Simulation summary

Calculations on Na2Mg(SO4)2·4H2O in P21/c with the RPA on formation and cohesion (on r2SCAN's orbitals) yield a cohesive energy by the RPA of 3.85 eV per atom and a formation energy by the RPA of -1.57 eV per atom.
Calculations on cubic sodium magnesium fluoride with the RPA on formation and cohesion (on r2SCAN's orbitals) yield a cohesive energy by the RPA of 4.36 eV per atom and a formation energy by the RPA of -3.45 eV per atom. Experiment gives NaMgF3 (Pnma) a formation enthalpy of -1716 kJ/mol, or -3.557 eV/atom (298 K).
Calculations on CaNiGe in P4/nmm with the RPA on formation and cohesion (on r2SCAN's orbitals) yield a cohesive energy by the RPA of 3.73 eV per atom and a formation energy by the RPA of -0.504 eV per atom.